formula & symmetry & system & functional & remark & result & lab value \\
\hline
Sr2Ag(AsO4)2 & C2/m & - & r2SCAN shifted to the HSE06 gap & - & refractive index at long wavelengths 1.85; electronic permittivity 3.43; refractive index at 589 nm 2.14; birefringence at long wavelengths 0.296; birefringence at 589 nm 0.908; onset of direct absorption at 1 per μm 2.36 eV & - \\
monoclinic InMn$_{2}$TlCl$_{6}$ & C2/c, monoclinic & - & r2SCAN+U+rVV10 & - & field gradient Vzz (Tl) -3.95 ×10²¹ V/m²; field gradient's asymmetry (Tl) 0.16; field gradient Vzz (Mn) 4.41 ×10²¹ V/m²; field gradient's asymmetry (Mn) 0.62; quadrupole coupling size (Mn) 35.2 MHz; highest NQR line (Mn) 9.93 MHz & - \\
α-Si$_{3}$N$_{4}$ & P31c, trigonal & Mg-on-Si substitution (Mg$_{\mathrm{Si}}$) (site 1 of 2), 1-in-12 replacement & optPBE-vdW & doubtful: the moment doesn't fit the electron count, so bands are partly filled on this k-mesh & net spin moment of the cell 1.5 μB; largest spin moment on one atom 0.291 μB & - \\
trigonal Ga$_{36}$AsN$_{35}$(10$\bar{1}$0) surface & P3m1, trigonal & - & r2SCAN & - & surface energy 1.56 J/m² & - \\
monoclinic CuPt$_{8}$Ni$_{2}$ & C2/m, monoclinic & - & r2SCAN & - & site moments (Ni) 1.10 μB & - \\
monoclinic Tm$_{2}$S$_{3}$ & P2$_{1}$/m, monoclinic & - & r2SCAN & 4f levels left out & energy above hull 20 meV/atom; density 6.52 g/cm³ & density = 6.27 g/cm³ (Ho2S3 type) \\
tetragonal HgNa$_{2}$SiTe$_{4}$ & I$\bar{4}$2m, tetragonal & - & vdW-DF3-opt2 & - & volume 35.6 Å³ per atom & - \\
Ba4AuSe3 & Pm-3m & - & r2SCAN+rVV10 & - & magnetisation 0.040 T; spin polarisation at Fermi level 95 % & - \\
Hf4FeSi & P4/mcc & (110) surface, 9.0 Å film & r2SCAN & - & mean distance to the nearest neighbour 2.605 Å; distance between the film's outermost nuclei 8.393 Å; shortest distance between two atoms 2.373 Å & - \\
triclinic C$_{16}$H$_{20}$CuN$_{4}$O$_{6}$ & P$\bar{1}$, triclinic & - & r2SCAN+rVV10 & - & electron density of states mass 14 m_e; effective density of conduction states at 300 K 1.3e+21 per cm³; distance to the next conduction band of its spin 1.12 eV; distance to the conduction bottom of the other spin 1.13 eV; hole density of states mass 11 m_e; effective density of valence states at 300 K 8.7e+20 per cm³ & - \\
orthorhombic Cu$_{6}$BaGe$_{2}$S$_{8}$ & Pbcm, orthorhombic & Gd-on-Cu substitution (Gd$_{\mathrm{Cu}}$), 8e (0.44, 0.59, 0.55) & r2SCAN with HSE06 band edges & further charges may be stable; 4f levels left out & transition level above valence band (+2/0) 1.12 eV; transition level below conduction band (+2/0) 0.97 eV; transition level above valence band (0/-2) 1.74 eV; transition level below conduction band (0/-2) 0.35 eV & - \\
Ca (111)/MoSi$_{2}$ (001) (molybdenum disilicide type) interface & - & - & r2SCAN+rVV10 & - & spacing 2.12 Å & - \\
ZnMoO4 & P2/c & -3% biaxial strain in the (100) plane & PBEsol & - & energy relative to the unstrained cell 14.70 meV/atom; mean in-plane stress, positive in tension -7.383 GPa & - \\
Rb2AlGaS4 & C2 & 1 + 1 superlattice & PBEsol & - & formation energy -1.15 eV per atom & - \\
monoclinic Ho$_{2}$Si$_{4}$CN$_{6}$ & P2$_{1}$/c, monoclinic & B-on-C substitution (B$_{\mathrm{C}}$) & r2SCAN with HSE06 band edges & 4f levels left out & transition level above valence band (0/-1) 1.26 eV; transition level below conduction band (0/-1) 3.17 eV & - \\
tetragonal CuSrSeF & P4/nmm, tetragonal & lattice parameters set to SrCuSF values & r2SCAN+D3(BJ) & - & computed band gap 2.27 eV & CuSrSeF (P4/nmm): band gap = 2.8 eV (film, UV-vis-NIR optical transmission) \\